At the hybrid DFT (HSE06) level, InO$_{8}$Ta$_{2}$Y (P2) shows a computed E$_{gap}$ of 5.2 eV.
According to r2SCAN+rVV10, CrSe$_{4}$Te$_{2}$W$_{2}$ (Pc) has a formation energy from the elements of -0.5 eV atom⁻¹.
At the DFT-PBEsol level, magnesia (MgO) (P3m1) (remark: without LO-TO splitting) shows a highest phonon wavenumber at q = 0 (without LO–TO splitting) of 660 1/cm. In experiments on MgO (rocksalt, Fm-3m), the highest zone-centre phonon is 396 cm⁻¹ (single crystal, 300 K, infrared spectroscopic ellipsometry).
According to r2SCAN with HSE06 band edges, IrSi on Si(001), with segregated Zr (remark: this method failed its lab check) has a Schottky barrier to the conduction band of 0.53 eV and a Schottky barrier to the valence band of 0.59 eV.
At the DFT (r2SCAN) level, Pb substituting for In in La2ScInO6 (P21/c) (1 in 4) shows an a of 8.262 Å, a b lattice parameter of 5.722 Å, a c of 5.912 Å, an average of the 6 shortest interatomic distances from the doping site of 2.286 Å and a relative variation of the volume per atom of 1.982 %.
At the r2SCAN+rVV10 level, amorphous Ge35Sb32S33 (remark: a learned potential made the glass; this method failed its lab check; its conductivities tend to be low) shows an Allen–Feldman κ at 100 K of 0.157 W/mK, an Allen–Feldman κ at 150 K of 0.169 W/mK, an Allen–Feldman κ at 200 K of 0.174 W/mK, an Allen–Feldman κ at 250 K of 0.177 W/mK, an Allen–Feldman κ at 400 K of 0.180 W/mK and an Allen–Feldman κ at 500 K of 0.181 W/mK.
At the DFT (r2SCAN) level, Ge$_{3}$Nb$_{4}$W (I4/mcm) shows a formation energy from the elements of -0.4 eV atom⁻¹.
At the DFT (r2SCAN) level, NbPdSn (P63/mmc) shows a ⟨V$_{Bader}$⟩(Nb) of 15.8 Å3, a ⟨V$_{Bader}$⟩(Pd) of 18.8 Å3 and a ⟨V$_{Bader}$⟩(Sn) of 19.1 Å3.
At the DFT (r2SCAN) level, Y6P3TeSe2 (C2/m) shows a 4d orbital population per Y atom (occupied states) of 2.1, a 3p orbital population per P atom (occupied states) of 4.0, an occupied P 3p band centre relative to E$_{F}$ of -3.40 eV, a 5s orbital population per Te atom (occupied states) of 1.6, an occupied Te 5s band centre relative to E$_{F}$ of -12.60 eV and a 5p orbital population per Te atom (occupied states) of 4.6.
According to DFT (r2SCAN), CsLiAm2O4 (Cmcm) has a 5p orbital population per Cs atom (occupied states) of 5.8, an occupied Cs 5p band centre relative to E$_{F}$ of -9.57 eV, a 6d orbital population per Am atom (occupied states) of 1.3, an occupied Am 6d band centre relative to E$_{F}$ of -4.32 eV, a 5f orbital population per Am atom (occupied states) of 6.3 and an occupied Am 5f band centre relative to E$_{F}$ of -1.00 eV.
According to r2SCAN+rVV10, a-(SnO$_{2}$)$_{0.54}$(HfO$_{2}$)$_{0.26}$(SiO$_{2}$)$_{0.12}$(WO$_{3}$)$_{0.08}$ (remark: a learned potential made the glass) has an average Born effective charge of Hf of 4.88 e, an average Born effective charge of O of -2.12 e, an average Born effective charge of Si of 3.57 e, an average Born effective charge of Sn of 4.15 e and an average Born effective charge of W of 5.42 e.
At the DFT (r2SCAN) level, an isolated As solute atom in BaNi$_{2}$Si (Pmmn) (remark: it replaces Si; with a chemical potential of -1.82 eV for the replaced atom) shows a solution enthalpy referenced to the pure solute element of -1.99 eV.
According to DFT (r2SCAN), Cu$_{2}$HgS$_{4}$Si (I$\bar{4}$2m) has a mean net atomic charge of Cu from Bader analysis of 0.54 e, a mean net atomic charge of Hg from Bader analysis of 0.61 e, a mean net atomic charge of Si from Bader analysis of 2.62 e and a mean net atomic charge of S from Bader analysis of -1.08 e.
According to PBEsol on HSE06 bands with spin–orbit coupling, AlB$_{3}$N$_{4}$ (P$\bar{4}$m2) (+3.6% biaxial strain in the (001) plane) has a μ$_{n}$ (directional avg., T = 300 K) of 544.3 cm²/(V s), an average electron mobility in the strained plane at room temperature of 629.0 cm²/(V s), an out-of-plane component of the electron mobility μ$_{n}$ under in-plane strain (300 K) of 374.8 cm²/(V s), a p-type carrier mobility at room temperature (orientational average) of 82.39 cm²/(V s), an in-plane averaged hole mobility μ$_{h}$ (strained plane, T = 300 K) of 69.48 cm²/(V s) and a hole drift mobility perpendicular to the plane of strain (T = 300 K) of 108.2 cm²/(V s).
According to r2SCAN+rVV10, In$_{2}$KTe$_{4}$Tl (I422) has a shortest In–Te bond length of 2.83 Å, a shortest K–Te bond length of 3.62 Å and a shortest Tl–Te bond length of 3.62 Å.
According to DFT (r2SCAN), MoFeSi2 (P21) has a magnetic moment of 0.0 μB/atom.
At the DFT (r2SCAN) level, AgAsSr (P$\bar{6}$2m) shows a principal component of the electric field gradient at the strontium site of 3.13 ×10²¹ V/m², an asymmetry parameter η of the Sr EFG tensor of 0.45, a Sr NQCC (absolute value) of 23.1 MHz, a max. NQR freq. (Sr) of 3.78 MHz, a principal component of the electric field gradient at the silver site of 2.58 ×10²¹ V/m² and an asymmetry parameter η of the Ag EFG tensor of 0.48.
At the DFT (r2SCAN) level, MgScLaGe2 (I-4m2, tetragonal) shows a real relative permittivity (n² − k²) at 633 nm of 2.9 and an ε″(633 nm) of 18.
At the DFT (r2SCAN) level, Ag$_{3}$O$_{5}$Rb$_{11}$ (R3m) (wavelength: 633, thickness: 10) shows a CIELAB a* of 16, a b* component in CIE L*a*b* color space of -10, a C* (CIE L*C*h) of 19, an integrated solar absorptance A$_{sol}$ of an optically flat surface of 66 %, a visible light transmission (VLT) at 10 nm film thickness of 88 % and a spectral width of the hyperbolic region of 0.85 eV.
At the DFT (r2SCAN) level, CaF$_{6}$NaRb$_{2}$ (Fm$\bar{3}$m) (remark: doubtful: the average over energy may be far from the value at the Fermi level itself, and can even change the other way) shows an electronic DOS in a window of about ±0.2 eV centered on the Fermi energy of 2.053 states/eV per atom.
According to DFT (r2SCAN), Au$_{2}$CuGe (P4/mmm) has a DOS at E$_{F}$ of 0.28 per eV per atom.
At the r2SCAN+rVV10 level, tetragonal Ta$_{5}$Si$_{3}$(211) grown on monoclinic As$_{2}$Te$_{3}$(001) shows a minimum interfacial distance of 2.44 Å and an interface dipole potential of 0.0726 eV.
According to r2SCAN+rVV10 with HSE06 band edges, interstitial H in ZrOTe (P4/nmm) (in the growth that favours it most) has a defect formation energy E^f for a mid-gap Fermi level of 1.30 eV.
At the DFT (r2SCAN) level, Ag$_{4}$La$_{3}$Sc (P4/mmm) shows a computed E$_{gap}$ of 0.0 eV.